Computed values

monoclinic KP3S2 [P2_1/m, no. 11] was studied in r2SCAN, where its density equals 2.10 g cm⁻³, its formation energy with respect to competing phases equals 226 meV per atom and its atomization energy per atom equals 3.19 eV atom⁻¹.
orthorhombic MoTi [Cmme, no. 67] was studied in r2SCAN+rVV10, where its magnetic moment equals 0.00 μB per atom.
Within r2SCAN, orthorhombic PdCaGe [Pnma, no. 62] is found to have a formation energy from the elements of -0.81 eV atom⁻¹.
Within MS2, B2 MoW is found to have an average volume per atom of 15.5 A^3/atom.
PbGe2 [I41/amd] was studied in r2SCAN with spin-orbit coupling, where its signed inversion gap at the r2SCAN level (positive if normal, negative if inverted) equals -2.43 eV.
Within PBEsol, trigonal MoWTaN3 [P3m1, no. 156] is found to have a frequency of the lowest Γ-point optical mode (negative values denote imaginary frequencies) of 109.4 cm^-1, a phonon-limited basal-plane resistivity at 300 K of 49.26 μΩ·cm, a phonon-induced electrical resistivity in the c direction at 300 K of 60.93 μΩ·cm, a total EPC strength λ of 1.490 and an electron MFP at 300 K of 1.824 nm.
In the lab, SrSb2O6 (P-31m) shows a volume of 14.35 Å³/atom (294 K, diffraction). PbSb2O6-type SrSb2O6 [P-31m] was studied in LDA, where its average volume per atom equals 14.4 A^3/atom.
orthorhombic Rh7Fe3 [Cmmm, no. 65] was studied in r2SCAN, where its formation energy with respect to competing phases equals 45 meV per atom and its N(E_F) equals 0.91 per eV per atom.
Within r2SCAN+rVV10, an atomically thin sheet of orthorhombic titanium oxybromide (TiOBr) [Pmmn, no. 59] (N = 2 layers) (remark: doubtful) is found to have an energy of cleavage of 0.22 J m-2.
Ca2SeI2 [R-3m] was studied in DD-RSH-CAM with spin-orbit coupling, where its calculated E_g^dir − E_g (DD-RSH-CAM) equals 0.74 eV.
tetragonal AlBP2 [P-4m2, no. 115] ((110) biaxial strain, ε = -1.5%) was studied in PBE, where its average volume per atom equals 15.7 A^3/atom.
Within HSE06, Sc2O2S [P-3m1] is found to have a calculated band gap of 3.19 eV.
Within WC, cubic cadmium fluoride (P = 9 GPa) is found to have a directionally averaged hole effective mass (harmonic mean) of 2.822 m_e.
half-Heusler LiMgBi [F-43m] was studied in r2SCAN with spin-orbit coupling, where its CBM spin splitting (r2SCAN) equals 0.000 meV, its r2SCAN spin splitting at the valence band maximum equals 0.000 meV, its energy separation between the valence-band maximum and the split-off band in r2SCAN equals 2.065 eV, its linear spin-splitting coefficient at the conduction band minimum (r2SCAN) equals 0.00 eV Å and its r2SCAN VBM valley splitting equals 0.000 meV.
Within PBE+D3(BJ), hexagonal thallium gallium disulfide (TlGaS2) [P-6m2, no. 187] is found to have a Voigt–Reuss–Hill shear modulus of 16.47 GPa, a modulus of elasticity (Hill average) of 41.80 GPa, a C11 of 77.11 GPa, a C12 of 23.78 GPa and a C13 of 12.30 GPa.
NaTlPo [Pnma] was studied in r2SCAN+rVV10, where its density equals 7.34 g cm⁻³ and its atomization energy per atom equals 2.57 eV atom⁻¹.
PtCu3 [Pm-3m] (-0.75% biaxial strain in the (111) plane) was studied in PBEsol, where its product of resistivity and electron mean free path in the ab plane equals 8.329 10⁻¹⁶ Ω m², its ρλ product along [001] equals 9.492 10⁻¹⁶ Ω m², its total energy per atom referenced to zero strain equals 1.453 meV per atom and its average in-plane stress (tensile positive) equals -2.618 GPa.
Within r2SCAN+rVV10, triclinic Rb2TeI2Cl4 [P-1, no. 2] is found to have a formation energy from the elements of -1.30 eV atom⁻¹.
Within r2SCAN, tetragonal Zn4Ni8FeLa [I4/mcm, no. 140] is found to have a density of 8.28 g cm⁻³, an atomization energy per atom of 3.92 eV atom⁻¹ and a N(E_F) of 0.668 per eV per atom.
monoclinic Cr7Fe3O16 [Pm, no. 6] was studied in r2SCAN+U, where its maximum magnetic moment on an individual atom equals 3.83 μB, its magnetic polarization J equals 0.17 T, its magnitude of the spin polarization at the Fermi level equals 100 % and its energy by which FM order is favored over the best competing order equals -93 meV per magnetic atom.
niobium-doped WSe2 with a dopant concentration of 10^20.52 cm⁻³, annealed at 1050 °C after growth at 1075 °C, an anion share of 0.65 and a hydrogen partial pressure of 10^0 bar was studied in VASP (PBEsol), where its log₁₀(p/cm⁻³) equals 20.52, its acceptor ionization energy equals 0.0789 eV, its log₁₀ of the solubility C_sol in cm⁻³ equals 21.25 and its μ − μ_sat equals -0.480 eV.
When unstrained LiCl (NaCl structure, Fm-3m) is measured, the band gap is 9.4 eV. Within TPSS, rocksalt lithium chloride [Fm-3m, no. 225] ((110) biaxial strain, ε = +3%) is found to have a calculated band gap of 6.27 eV.
Within r2SCAN, tetragonal AuCaAs [I4_1md, no. 109] is found to have an average volume per atom of 23.0 A^3/atom.
cubic Cd3Na [Pm-3m, no. 221] was studied in PBE, where its formation energy from the elements equals -0.07 eV atom⁻¹.
Sr2TeO [P4/mmm] was studied in PBEsol (remark: doubtful: the cell and its end members may not have kept one structure), where its ΔE_mix vs. Fm-3m SrO and Fm-3m SrTe equals 593.9 meV per atom.
monoclinic aluminum sulfide (Al2S3) [Cc, no. 9] ((001) biaxial strain, ε = -1.5%) was studied in PBEsol, where its maximum first-shell S–neighbour separation r_max equals 2.316 Å and its out-of-plane strain ε_⊥ for the (001) orientation equals 0.559 %.
Ca(ClO4)2 [I-4m2] was studied in r2SCAN+rVV10, where its magnetic moment equals 0.00 μB per atom.
orthorhombic rubidium hexafluorozirconate (Rb2ZrF6) [Immm, no. 71] was studied in r2SCAN, where its density equals 4.04 g cm⁻³ and its atomization energy per atom equals 4.99 eV atom⁻¹.
monoclinic MoBa2O3F4 [Cc, no. 9] was studied in G0W0 from r2SCAN, where its minimum direct gap from r²SCAN-based G₀W₀ equals 5.61 eV and its ΔE_g (direct minus fundamental, G0W0 from r²SCAN) equals 0.00 eV.
Within r2SCAN+rVV10, an atomically thin sheet of 3R-MoSSe [R3m, no. 160] (N = 3 layers) (remark: doubtful) is found to have a surface electron affinity (EA) of 3.86 eV.
Within PBE, hexagonal NbCsTe3 [P6_3mc, no. 186] is found to have a formation energy from the elements of -0.62 eV atom⁻¹.
cubic LiNa3 [Fm-3m, no. 225] was studied in PBEsol, where its average volume per atom equals 32.3 A^3/atom.